DFT results

Within r2SCAN meta-GGA, PbBiO₂Br (Cmcm, No. 63) is found to have a formation energy of -1.3 eV/atom.
Cu₂HgCl₄ (P4̄2m, No. 111) was studied in r2SCAN meta-GGA, where its formation energy equals -0.6 eV/atom.
A 2D sheet of Li₂PdI₆ (P3̄1m, No. 162) (layer count 1) was studied in PET-OMAD-S+D3(BJ) (machine-learned potential), where its formation energy equals -0.8 eV/atom.
RbHgSbSe₃ (P2₁/c, No. 14) was studied in r2SCAN meta-GGA, where its formation energy equals -0.6 eV/atom.
Within r2SCAN+rVV10, Ni₅PtB₆ (Cm, No. 8) is found to have a formation energy of -0.1 eV/atom.
Within r2SCAN meta-GGA, CeScGe (I4/mmm, No. 139) is found to have a formation energy of -0.8 eV/atom.
Fe₂O(PO₄) (I4₁md, No. 109) was studied in r2SCAN+U, where its formation energy equals -2.1 eV/atom.
Within r2SCAN meta-GGA, CoPtCuAl5 (P4mm) is found to have a formation energy of -0.4 eV/atom.
Within r2SCAN meta-GGA, Ca2TiPt3Ge4 (P-4m2) is found to have a formation energy of -0.8 eV/atom.
Within r2SCAN+U, TiTaO₃ (P2₁, No. 4) is found to have a formation energy of -2.9 eV/atom.
Nb₁₄SnSb (Cmmm, No. 65) was studied in r2SCAN meta-GGA, where its formation energy equals -0.1 eV/atom.
Ga₅N₂Sb₃ (R3m, No. 160) was studied in AM05 (remark: doubtful: it includes the strain energy of another functional's geometry), where its formation energy equals 0.1 eV/atom.
Fe4Pt6CoNi (P4/mmm) (1 + 1 superlattice) was studied in AM05 (remark: doubtful: it includes the strain energy of another functional's geometry), where its formation energy equals -0.2 eV/atom.
Within r2SCAN+U, Ag2VO(P2O7) (P21/c) is found to have a formation energy of -2.0 eV/atom.
ordered Ta₀.₂₅Nb₀.₇₅W (Pmmm, No. 47) was studied in r2SCAN meta-GGA, where its formation energy equals 0.0 eV/atom.
Within r2SCAN+rVV10, Ge₄SiS₆ (Cc, No. 9) is found to have a formation energy of -0.3 eV/atom.
Within r2SCAN meta-GGA, CaC₂As₂ (P1̄, No. 2) is found to have a formation energy of -0.5 eV/atom.
Within r2SCAN meta-GGA, K2SnCl2F4 (I4/mmm) is found to have a formation energy of -2.6 eV/atom.
Ba₈As₅I (I4̄, No. 82) was studied in r2SCAN+rVV10, where its formation energy equals -1.5 eV/atom.
HfSnPtSe₆ (R3, No. 146) was studied in r2SCAN+D3(BJ), where its formation energy equals -0.7 eV/atom.
Ti4RhPd (P4/mmm) was studied in r2SCAN meta-GGA, where its formation energy equals -0.6 eV/atom.
Within DFT-LDA, AuBi₃O₆ (P2/m, No. 10) (remark: doubtful: it includes the strain energy of another functional's geometry) is found to have a formation energy of -1.3 eV/atom.
Within SevenNet-0 (machine-learned potential), TaO₂ (Fm3̄m, No. 225) is found to have a formation energy of -2.4 eV/atom.
C₁₇H₁₃N₃O₂S (P1̄, No. 2) was studied in r2SCAN+rVV10, where its formation energy equals -0.1 eV/atom.
Within r2SCAN+rVV10, NbCo₂CdP₃ (Pm, No. 6) is found to have a formation energy of -0.4 eV/atom.
Within r2SCAN meta-GGA, Ta₅Mo₄Fe (P4/mmm, No. 123) is found to have a formation energy of -0.2 eV/atom.
Experimentally, IrSb3 (Im-3) has a formation enthalpy of -182 kJ/mol, or -0.4716 eV/atom (powder, high-temperature direct synthesis calorimetry). Within HSE06 hybrid DFT, IrSb₃ (Im3̄, No. 204) is found to have a formation energy of -0.5 eV/atom.
Within r2SCAN+rVV10, cubic perovskite AgMgF₃ is found to have a formation energy of -2.8 eV/atom.
Within HSE06 hybrid DFT, LaRh₂NiB (P4/mmm, No. 123) is found to have a formation energy of -0.8 eV/atom.
Within r2SCAN meta-GGA, SnP₂N₄ (Cmm2, No. 35) is found to have a formation energy of -0.5 eV/atom.
Within r2SCAN meta-GGA, Zr6PtAl2 (P-62m) is found to have a formation energy of -0.5 eV/atom.
Within SevenNet-l3i5 (machine-learned potential), Ir₄Ga₃Ge (P4/mmm, No. 123) is found to have a formation energy of -0.3 eV/atom.